How well do first-principles methods describe KF (Fm-3m)?

### Grüneisen parameter at 300 K
| source | value | notes |
|---|---|---|
| PET-OMAD-S (machine-learned potential) | 1.713 | calculated |
| GGA-PBEsol | 1.587 | calculated |
| r2SCAN, quasi-harmonic to first order | 1.52 | calculated |
| DFT-LDA | 1.515 | calculated |
| GGA-PBE | 1.623 | calculated |
| measured | 1.45 | 298.15 K, thermodynamic |
| measured | 1.52 | 295 K, quoted experimental value |
| measured | 1.5 | - |
| measured | 1.48 | expansion |

### C12
| source | value | notes |
|---|---|---|
| r2SCAN+rVV10 | 14.1 GPa | calculated |
| DFT-LDA | 17.44 GPa | calculated |
| rVV10 | 14.2 GPa | calculated |
| optB86b-vdW | 12.6 GPa | calculated |
| vdW-DF3-opt2 | 12.9 GPa | calculated |
| r2SCAN meta-GGA | 14.4 GPa | calculated |
| revPBE | 12.7 GPa | calculated |
| GGA-PBE | 14.1 GPa | calculated |
| GGA-PBEsol | 15 GPa | calculated |
| RPBE | 12.6 GPa | calculated |
| PBE0 | 14.9 GPa | calculated |
| B3LYP | 14.8 GPa | calculated |
| HSE06 hybrid DFT | 14.9 GPa | calculated |
| SCAN | 14.76 GPa | calculated |
| measured | 15.2 GPa | single crystal, 300 K |
| measured | 14.6 GPa | single crystal, 300 K |
| measured | 14.9 GPa | rock salt, single crystal |
| measured | 15 GPa | rocksalt |

### Static dielectric constant
| source | value | notes |
|---|---|---|
| GGA-PBEsol | 6.008 | calculated |
| GGA-PBE | 6.397 | calculated |
| HSEsol | 5.79 | calculated |
| r2SCAN meta-GGA | 5.43 | calculated |
| BLYP | 6.5 | calculated |
| HSE06 hybrid DFT | 6.01 | calculated |
| DFT-LDA | 5.427 | calculated |
| PBE+D3 | 5.87 | calculated |
| PBE0 | 6.03 | calculated |
| HSE06+D3 | 5.25 | calculated |
| r2SCANh | 5.37 | calculated |
| revPBE+D3 | 6.12 | calculated |
| PBE+D3(BJ) | 5.875 | calculated |
| r2SCAN+D3(BJ)-ATM | 5.26 | calculated |
| measured | 5.5 | NaCl type, infrared reflectivity oscillator fit |
| measured | 5.3 | single crystal, 293 K, at 1 kHz |
| measured | 5.46 | - |
| measured | 5.39 | NaCl structure, 200 K |

### Shear modulus
| source | value | notes |
|---|---|---|
| r2SCAN meta-GGA | 18.1 GPa | calculated |
| SCAN | 18.2 GPa | calculated |
| GGA-PBE | 16.77 GPa | calculated |
| GGA-PBEsol | 18.39 GPa | calculated |
| PBE+D4 | 17.28 GPa | calculated |
| revPBE | 14.3 GPa | calculated |
| HSE06 hybrid DFT | 17.8 GPa | calculated |
| DFT-LDA | 21.21 GPa | calculated |
| optB86b-vdW | 18.3 GPa | calculated |
| B3LYP | 18 GPa | calculated |
| PBE0 | 17.8 GPa | calculated |
| r2SCANh | 18.4 GPa | calculated |
| PBE+D3 | 17.9 GPa | calculated |
| r2SCAN+D4 | 18.4 GPa | calculated |
| measured | 16.88 GPa | rock salt, 298 K, Hill average of single-crystal constants, ultrasonic pulse |

### Entropy at 300 K
| source | value | notes |
|---|---|---|
| PET-OMAD-S (machine-learned potential) | 68.26 J/(K mol KF) | calculated |
| GGA-PBEsol | 66.48 J/(K mol KF) | calculated |
| DFT-LDA | 61.94 J/(K mol KF) | calculated |
| GGA-PBE | 68.98 J/(K mol KF) | calculated |
| measured | 66.6 J/(mol K) | standard entropy, 298.15 K, evaluated compilation |
| measured | 66.55 J/(mol K) | standard entropy, 298 K |
| measured | 66.57 J/(mol K) | standard entropy, 298 K |
| measured | 67 J/(mol K) | standard entropy, 298 K |

### Transverse speed of sound
| source | value | notes |
|---|---|---|
| SCAN | 2.64 km/s | calculated |
| r2SCAN meta-GGA | 2.66 km/s | calculated |
| GGA-PBEsol | 2.659 km/s | calculated |
| vdW-DF-cx | 2.62 km/s | calculated |
| r2SCAN+D4 | 2.67 km/s | calculated |
| PBE+D4 | 2.646 km/s | calculated |
| revPBE+D3 | 2.6 km/s | calculated |
| SevenNet-0 (machine-learned potential) | 2.338 km/s | calculated |
| RPBE | 2.52 km/s | calculated |
| DFT-LDA | 2.75 km/s | calculated |
| BEEF-vdW | 2.63 km/s | calculated |
| GGA-PBE | 2.633 km/s | calculated |
| rVV10 | 2.71 km/s | calculated |
| BLYP | 2.66 km/s | calculated |
| measured | 2.609 km/s | rock salt, 298 K, Hill average of single-crystal constants, ultrasonic pulse |
| measured | 2.587 km/s | 298 K |

### Electronic dielectric constant
| source | value | notes |
|---|---|---|
| HSE06 hybrid DFT | 1.87 | calculated |
| B3LYP | 1.87 | calculated |
| GGA-PBEsol | 2.02 | calculated |
| revPBE+D3 | 1.94 | calculated |
| r2SCAN with independent particles and HSE06's gap, on the r2SCAN structure | 1.94 | calculated |
| r2SCAN+D3 | 1.95 | calculated |
| r2SCAN meta-GGA | 1.94 | calculated |
| PBE+D3(BJ) | 1.985 | calculated |
| HSE06+D3 | 1.91 | calculated |
| GGA-PBE | 1.96 | calculated |
| PBE+D3 | 1.99 | calculated |
| DFT-LDA | 2.097 | calculated |
| PBE0 | 1.87 | calculated |
| r2SCAN, on the r2SCAN+rVV10 structure | 1.95 | calculated |
| measured | 1.85 | - |
| measured | 1.9 | square of refractive index |
| measured | 1.83 | - |

### LO phonon
| source | value | notes |
|---|---|---|
| GGA-PBEsol | 314 cm⁻¹ | calculated |
| HSEsol | 325 cm⁻¹ | calculated |
| GGA-PBE | 301 cm⁻¹ | calculated |
| r2SCANh | 327 cm⁻¹ | calculated |
| RPBE | 281 cm⁻¹ | calculated |
| B3LYP | 312 cm⁻¹ | calculated |
| HSE06+D3 | 335 cm⁻¹ | calculated |
| HSE06 hybrid DFT | 315 cm⁻¹ | calculated |
| r2SCAN+D3 | 332 cm⁻¹ | calculated |
| r2SCAN meta-GGA | 321 cm⁻¹ | calculated |
| r2SCAN+rVV10 | 333 cm⁻¹ | calculated |
| PBE0 | 315 cm⁻¹ | calculated |
| PBE+D3 | 315 cm⁻¹ | calculated |
| DFT-LDA | 339 cm⁻¹ | calculated |
| measured | 326 cm⁻¹ | cubic |
| measured | 324 cm⁻¹ | - |
| measured | 334 cm⁻¹ | rock salt |

### Bulk modulus
| source | value | notes |
|---|---|---|
| DFT-LDA | 44.27 GPa | calculated |
| MS2 | 33.8 GPa | calculated |
| LAK | 41.9 GPa | calculated |
| PBEsol, Reuss's bound at 300 K, on the crystal relaxed again in that | 28.3 GPa | calculated |
| GGA-PBE | 29.54 GPa | calculated |
| GGA-PBEsol | 34.2 GPa | calculated |
| r2SCAN meta-GGA | 35 GPa | calculated |
| HSE06 hybrid DFT | 31.8 GPa | calculated |
| PBE0 | 31.8 GPa | calculated |
| optB86b-vdW | 33.7 GPa | calculated |
| vdW-DF-cx | 29.8 GPa | calculated |
| PW91 | 29.77 GPa | calculated |
| r2SCAN+D4 | 36.1 GPa | calculated |
| PET-MAD, Reuss's bound at 300 K, on a structure that the potential relaxed and DFT didn't | 31.6 GPa | calculated |
| measured | 29.3 GPa | carobbiite, isothermal, static compression |
| measured | 34.2 GPa | 4.2 K |
| measured | 30.5 GPa | rocksalt, 293 K |
| measured | 30.28 GPa | rock salt, 295 K, isothermal, from single-crystal constants, ultrasonic pulse |

### Band gap
| source | value | notes |
|---|---|---|
| GW (G0W0@LDA) | 10.18 eV | calculated |
| r2SCAN meta-GGA | 6.91 eV | calculated |
| GW (G0W0@r2SCAN) | 10.66 eV | calculated |
| revPBE+D3(BJ) | 6.40 eV | calculated |
| GGA-PBE | 5.98 eV | calculated |
| G0W0@r2SCAN, on the r2SCAN structure | 10.62 eV | calculated |
| BLYP | 5.84 eV | calculated |
| LAK, on the r2SCAN structure | 6.60 eV | calculated |
| GW (G0W0@PBEsol) | 9.87 eV | calculated |
| mBJ | 10.18 eV | calculated |
| r2SCAN+D3(BJ)-ATM | 6.99 eV | calculated |
| DFT-LDA | 6.32 eV | calculated |
| HSE06 hybrid DFT | 8.26 eV | calculated |
| PBE0 | 9.01 eV | calculated |
| measured | 11.0 eV | rock-salt, approximate |
| measured | 10.7 eV | rocksalt |
| measured | 10.8 eV | rock salt, mostly low-temperature values |